According to DFT (r2SCAN), IrZnB (space group P2₁/m) has a bulk modulus of 214 GPa. According to HSE06+D3, khatyrkite (CuAl₂) has a bulk modulus of 116 GPa. Measurements on it find a bulk modulus of 117 GPa (powder, equation of state fit). At the MACE-MPA-0 (machine-learned potential) level, Ru₄NiCu₅ (space group P3m1) shows a bulk modulus of 189 GPa. According to DFT (r2SCAN), Y₅ScMg₄ (space group P4/mmm) has a bulk modulus of 44 GPa. According to SevenNet-l3i5 (machine-learned potential), HfTi₃Ru₂Pt₂Sb₄ (space group C2) has a bulk modulus of 157 GPa. According to DFT (r2SCAN), RhBe2B (space group Pnma) has a bulk modulus of 212 GPa. At the DFT-PBEsol level, Ca2IrO4 (space group I4/mmm) shows a bulk modulus of 163 GPa. At the DFT (r2SCAN) level, K₃Cu₃Nb₂O₂Te₆ (space group I2₁3) shows a bulk modulus of 20 GPa. At the DFT-PBEsol level, Ca2Zn2GeSn (space group P-6m2) shows a bulk modulus of 47 GPa. According to DFT (r2SCAN), HoNi₄B (space group P6/mmm) has a bulk modulus of 179 GPa. At the r2SCAN+rVV10 level, CsAlTe₃ (space group P2₁/c) shows a bulk modulus of 13 GPa. At the DFT-PBEsol level, B1 RbH shows a bulk modulus of 12 GPa. In the lab, RbH (Fm-3m) shows a bulk modulus of 10 GPa (powder, high-pressure X-ray diffraction). At the DFT (r2SCAN) level, Mg₈CuAg₂In₃ (space group P4/mmm) shows a bulk modulus of 53 GPa. At the r2SCAN+rVV10 level, Ca₂PbSnTeSe₃ (space group Pmmm) shows a bulk modulus of 51 GPa. At the DFT (r2SCAN) level, V3W2 (space group C2/m) shows a bulk modulus of 242 GPa. According to DFT (r2SCAN), Mg₃In₅ (space group I4/mmm) has a bulk modulus of 46 GPa. At the DFT (r2SCAN) level, DyBi₂O₄Cl (space group P4/mmm) shows a bulk modulus of 78 GPa. At the r2SCAN+U level, pyr-FeF₃ shows a bulk modulus of 59 GPa. Experimentally, FeF3 (R-3c) has a bulk modulus of 12 GPa (powder, high-pressure energy-dispersive X-ray diffraction). According to PET-MAD-S 1.6 (machine-learned potential), SrGeTe₂ (space group R-3m) has a bulk modulus of 43 GPa. According to DFT (r2SCAN), Ca₅ZnO₆ (space group C2/m) has a bulk modulus of 124 GPa. According to DFT (r2SCAN), CrSbS₂ (space group R-3m) has a bulk modulus of 77 GPa. According to DFT (r2SCAN), Y₂Ni₃Si₂ (space group C2/m) has a bulk modulus of 119 GPa. According to DFT (r2SCAN), Y₈CuAg₂ (space group C2/m) has a bulk modulus of 52 GPa. According to DFT (r2SCAN), AgGe₂SbTe₄ (space group R-3m) has a bulk modulus of 47 GPa. According to PET-OMAD-S (machine-learned potential), NbRu₂Mo₃ (space group Amm2) (remark: doubtful: the cell is unstable against strain in DFT) has a bulk modulus of 254 GPa. According to DFT (r2SCAN), Pd₄Cu₃Zn (space group I4/mmm) has a bulk modulus of 171 GPa. According to DFT (r2SCAN), UOsB4 (space group Cmmm) has a bulk modulus of 251 GPa. At the DFT (r2SCAN) level, YSc₄O (space group Cmcm) shows a bulk modulus of 67 GPa. At the DFT (r2SCAN) level, CuScSnS₃ (space group Cmc2₁) shows a bulk modulus of 45 GPa. At the r2SCAN+rVV10 level, Ba₄IrCuZn₂ (space group P-6m2) shows a bulk modulus of 20 GPa. At the DFT (r2SCAN) level, Li2Mg2Cu (space group R-3m) shows a bulk modulus of 38 GPa. At the DFT (r2SCAN) level, ordered La₂In₀.₅Al₀.₅ (space group C2/m) shows a bulk modulus of 37 GPa.